Within hybrid DFT (HSE06), a vacancy of Ga next to interstitial H in beta-Ga2O3 [C2/m] (remark: v_Ga–H_i can rearrange into a lower defect; v_Ga can rearrange into a lower defect) is found to have a pair binding energy (isolated defects minus complex) for Fermi level at the conduction band minimum of 2.30 eV and a pair binding energy (isolated defects minus complex) for neutral defects of 4.12 eV.

Within r2SCAN shifted to the HSE06 gap, Y$_2$Ag$_2$SeS$_3$ [Cm] is found to have a RI at 589 nm (close to the ab-plane normal) of 2.79, a real part of the refractive index for E ∥ b at 589 nm of 2.85 and a refractive index at 589 nm for light polarized at 6° to a of 2.88.

Within HISS, Sc$_4$AgNi$_2$Cd [R-3m] is found to have a density of states within about 0.2 eV of the Fermi energy of 0.496 states/eV per atom.

Sn$_2$S$_3$(001) on cubic ZrO$_2$(111) was studied in r2SCAN+rVV10, where its work of separation (WoS) equals 0.411 J/m2, its shortest interatomic distance across the interface equals 2.33 angstrom and its interface dipole equals 0.507 eV.

A neutral Sn vacancy in Si2GeSn [Pmm2] (under +1.5% of biaxial strain in the (001) plane ({001} on the underlying tetragonal axes), 32-atom cell, from the pure elements) was studied in DFT (LDA) (remark: doubtful: it includes the strain energy of another functional's geometry), where its ΔE$_f$ equals 2.85 eV.

Y$_2$Pd$_5$Zn$_2$In [P4/mbm] was studied in DFT (r2SCAN), where its hyperbolic spectral bandwidth Δ(ħω) equals 0.00 eV and its average imaginary part of the interband relative permittivity (800–2500 nm) equals 37.

Within DFT (r2SCAN), MgGa4O7 [C2/c] (at 300 K) is found to have a force from third-order IFCs as % of that from second-order IFCs at classical thermal displacements of 16, a four-phonon percentage of the total scattering rate of heat-carrying phonons of 17 and a coherences' conductivity κ$_C$ as a percentage of total lattice thermal conductivity of 7.

MnAu$_5$Sb [P4/mmm] was studied in DFT (r2SCAN), where its net spin moment equals 0.00 μ_B/atom.

FePt$_3$ [Pmmm] was studied in DFT (r2SCAN), where its volume per atom equals 14.7 Å3/atom. As measured, FePt3 (Pm-3m) has a volume of 14.42 Å³/atom (diffraction).

LaPdSi$_2$ [Cmcm] was studied in DFT (r2SCAN), where its 3p-projected electron count per Si site in the occupied bands equals 2.8 and its E$_F$-referenced center of mass of the occupied Si 3p partial DOS equals -3.21 eV.

Within DFT (r2SCAN), Sc$_2$ZrNiIr$_2$Al$_3$ [Amm2] is found to have a dip position in the reflection spectrum of 620 nm and a reflectivity at the dip of 52 %.

A (001)-oriented surface of α-BaCu$_2$S$_2$ (d$_{slab}$ = 20.4 Å) was studied in DFT (LDA), where its calculated energy gap equals 1.03 eV. In the lab, bulk BaCu2S2 (α, Pnma) shows a band gap of 2.3 eV.

Within DFT (r2SCAN), ZrCrGe [Pnma] is found to have an average spin moment per Cr atom including induced moments of 2.8 Bohr magnetons.

Within r2SCAN+rVV10, BaSiSe$_3$ [P2$_1$/c] is found to have a m$_e$* (4° from [001]) of 1.0 m_e, an electron mass parallel to the b-axis of 4.6 m_e and an electron mass in a direction 4° away from the perpendicular to the b–c plane of 5.7 m_e.

Pd$_4$Zn$_3$In$_2$ [C2/m] was studied in DFT (r2SCAN), where its bare Drude plasma energy equals 7.00 eV, its smallest eigenvalue of the unscreened plasma frequency tensor equals 5.74 eV, its energy of the lowest plasmon mode equals 12.00 eV, its −ε′/ε″ (633 nm) equals 1.1, its solar energy absorption of an opaque layer equals 31 % and its luminous transmittance of a 10 nm thick film equals 43 %.

BaCdAgGe$_2$ [I-4m2] was studied in PET-OMAD-S (machine-learned potential), where its minimum optical phonon frequency ω$_{min}$ at the Γ point (imaginary modes negative) equals 40.87 cm^-1.

the TiSe$_2$(0001)/cubic ZnS(110) interface was studied in r2SCAN+rVV10 with HSE06 band edges (remark: this method failed a lab check: a barrier's change between two metals on one substrate), where its Schottky barrier to the conduction band equals 2.11 eV and its Schottky barrier to the valence band equals 1.29 eV.

Within DFT (r2SCAN), CoNi$_7$Si$_8$ [P-1] is found to have a second-order elastic constant C$_{45}$ of 9.6 GPa, a second-order elastic constant C$_{46}$ of 0.2 GPa and a second-order elastic constant C$_{56}$ of -0.2 GPa.

N substituting for O in Bi$_{10}$O$_{12}$(SeO$_4$)$_3$ [C2] (on the 4c site with fractional coordinates (0.17, 0.74, 0.97)) was studied in hybrid DFT (HSE06), where its (+1/0) thermodynamic transition level above the valence band edge equals 1.03 eV, its donor ionization energy (+1/0) equals 2.88 eV, its acceptor ionization energy (0/−1) equals 1.14 eV and its (0/−1) thermodynamic transition level below the conduction band edge equals 2.77 eV.

Within DFT (r2SCAN), In$_{0.39}$Zn$_{0.36}$Sn$_{0.25}$O$_{1.45}$ glass (remark: a learned potential made the glass) is found to have a static dielectric constant of 16.2.

Pr2ZnIn [Fm-3m] was studied in DFT (r2SCAN), where its formation energy per atom equals -0.47 eV/atom.

BaMgRh$_2$ [R-3m] was studied in DFT (r2SCAN), where its second-order elastic constant C$_{11}$ equals 144 GPa, its second-order elastic constant C$_{12}$ equals 68.0 GPa, its second-order elastic constant C$_{13}$ equals 21.5 GPa, its second-order elastic constant C$_{33}$ equals 93.0 GPa, its second-order elastic constant C$_{44}$ equals 12.0 GPa and its second-order elastic constant C$_{14}$ equals -3.3 GPa.

Within hybrid DFT (HSE06), SiGe4 [R-3m] (+2% biaxial strain in the (11-20) plane, other dimensions held) is found to have a calculated min. direct gap of 0.738 eV. Experimentally, Si0.2Ge0.8 (hexagonal (lonsdaleite, 2H) random alloy, P63/mmc) has a band gap of 0.57 eV (nanostructure, 4 K, photoluminescence).

CaZr4O9 [C2/m] was studied in DFT (r2SCAN), where its electron polaron level below the CBM equals 0.78 eV and its energy gain on self-trapping of an excess electron equals 0.17 eV.

Within DFT-PBEsol, Hf$_4$PtZn [Cmmm] (remark: without LO-TO splitting) is found to have an ω$_{max}$(Γ) of 177 cm^-1.

Within r2SCAN with HSE06 band edges, a N antisite on the Al site in GaAl$_2$N$_3$ [Cm] (Wyckoff position 2a at (0.67, 0, 0.33), chemical potentials most favourable to the defect) (remark: further charges may be stable) is found to have a formation energy (E$_F$ = E$_g$/2) of 9.17 eV.

Within DFT (r2SCAN), Os$_4$Al$_3$Si [P4/mmm] is found to have a formation energy per atom of -0.46 eV/atom.

MgCu2 [Fd-3m] was studied in DFT (r2SCAN), where its room-temperature resistivity equals 4.7 μΩ cm. Measurements on MgCu2 (Fd-3m) find a resistivity of 5.24 μΩ cm (298 K, printed as conductivity).

Within r2SCAN with HSE06 band edges, Ce substituting for Li in Li$_8$N$_2$Se [I4$_1$md] (Wyckoff position 4a at (0, 0, 0.42), chemical potentials most favourable to the defect) is found to have an E$_f$(q = +3, E$_F$ = E$_{VBM}$) of -1.89 eV, an E$_f$(q = +2, E$_F$ = E$_{VBM}$) of -0.46 eV, an E$_f$(q = +1, E$_F$ = E$_{VBM}$) of 2.23 eV, an E$_f$(q = 0, E$_F$ = E$_{VBM}$) of 5.09 eV, an E$_f$(q = -1, E$_F$ = E$_{VBM}$) of 8.50 eV and an E$_f$(q = -2, E$_F$ = E$_{VBM}$) of 11.19 eV.

Na$_3$NiCr$_3$S$_8$ [R-3m] was studied in DFT (r2SCAN), where its maximum spin moment within an atomic sphere equals 2.71 Bohr magnetons.

Within r2SCAN with HSE06 band edges, S substituting for F in CsSi(P$_2$O$_7$)F [P2$_1$] (remark: further charges may be stable) is found to have a zero-phonon transition energy for hole capture by the q = -1 defect of 3.86 eV, a relaxation energy E$_{rel}$ (hole capture, initial charge -1) of 0.95 eV, a ⟨ħω⟩ (h⁺ capture, initial q = -1) of 80 meV, a Huang–Rhys factor S (lower bound, hole capture, q = -1) of 11.9, a classical barrier for nonradiative hole capture in charge state -1 of 2.22 eV and a vertical emission energy for radiative hole capture by the -1 state of 2.91 eV.

amorphous ZrO2 on Ge was studied in r2SCAN with hybrid band edges (remark: a learned potential made the glass; this method failed its lab check), where its CBO (ZrO$_2$ − Ge) equals 1.911 eV and its VBO (Ge − ZrO$_2$) equals 2.918 eV. In the lab, the interface of Ge with ZrO2 shows a conduction band offset of 1.79 eV (ZrO2's edge is the higher, film, oxide grown by PLD, XPS) and a valence band offset of 3.22 eV (Ge's edge is the higher, film, ultrathin interfacial GeOx or Zr-O-Ge bonding, synchrotron photoemission).